Computed values

| Formula | Space group | Case | Functional | Remark | Result | measured |
|---|---|---|---|---|---|---|
| Ir₂La₂Si₂B | C2/m, monoclinic | - | r²SCAN | - | CIE L* 72; color coordinate a* -1; color parameter b* 0.00; CIELAB chroma C* 1 | - |
| LaAuSn | P63mc | +2% biaxial strain in the (0001) plane | PET-OMat-S (machine-learned potential) | - | mean atomic volume 27 Å3/atom | - |
| Ga₅Sm₃O₁₂ garnet | - | - | r²SCAN | - | √⟨u²⟩ per Cartesian component for Sm at 298 K 0.062 Å; √⟨u²⟩ per Cartesian component for Ga at 298 K 0.062 Å; √⟨u²⟩ per Cartesian component for O at 298 K 0.071 Å | - |
| InVTi₂ | P4/mmm, tetragonal | - | r²SCAN | - | reflectance at a wavelength of 450 nm 53 %; reflectance at a wavelength of 550 nm 53 %; reflectance at a wavelength of 633 nm 48 %; reflectance at a wavelength of 650 nm 48 % | - |
| Al₂AgLa₈ | Immm, orthorhombic | - | r²SCAN | - | spectral width of the indefinite-permittivity range 0.00 eV; interband ε2 averaged over 800–2500 nm 53 | - |
| Al₄Fe₇Ge₆ | Im-3m, cubic | - | r²SCAN | - | reflectance at a wavelength of 450 nm 51 %; reflectance at a wavelength of 550 nm 56 %; reflectance at a wavelength of 633 nm 54 %; reflectance at a wavelength of 650 nm 53 % | - |
| Sm2TlH2 | I4/mmm | (105) surface | r²SCAN | - | vacuum work function 3.4 eV | - |
| In₂FeS₄ | I-42m, tetragonal | - | r²SCAN+rVV10 shifted to the HSE06 gap | - | static index of refraction (electronic only) 2.30; clamped-ion dielectric permittivity ε(∞) 5.30; real refractive index (589 nm) 2.43; Δn (long-wavelength limit) 0.053; refractive-index anisotropy at 589 nm 0.070; E_onset (direct absorption, α = 1/μm) 2.49 eV | In2FeS4 (alloy, Fd-3m): electronic permittivity = 6.8 (far-infrared reflectivity at room temperature) |
| amorphous SiO₂-ZrO₂-Al₂O₃ (molar ratio 79.6:15.7:4.7) | - | - | r²SCAN | a learned potential made the glass | ε(0) 5.108 | - |
| As2Se3 | R-3m | - | r²SCAN+D4 | - | calculated density 5.53 g/cm^3; energy above the lowest-energy combination of other phases 43 meV per atom | As2Se3 (amorphous): density = 4.6 g/cm³ |
| Zn3AlSb3 | P3 | - | r²SCAN+rVV10 | - | mean atomic volume 24 Å3/atom | - |
| orthorhombic IrV(110) surface | - | terminated by V over Ir | r²SCAN | - | specific surface energy 2.6 J m-2 | - |
| VScLa₂O₆ | P2₁/c, monoclinic | - | r²SCAN+U | - | E_hull 5 meV per atom; calculated density 6.12 g/cm^3 | - |
| SnNi₂Na₃O₆ | P-1, triclinic | - | r²SCAN+U | - | me* 3.70 mₑ | - |
| In₂Pd | I4/mcm, tetragonal | neutral In vacancy, supercell size: 24 atoms | HSE12 | - | DOS within ~0.4 eV of EF 0.308 states/eV per atom | - |
| Ga3AlBAs5 | R3m | - | GFN1-xTB (tight binding) | - | minimum optical phonon frequency ω_min at the Γ point (imaginary modes negative) 32.27 cm-1 | - |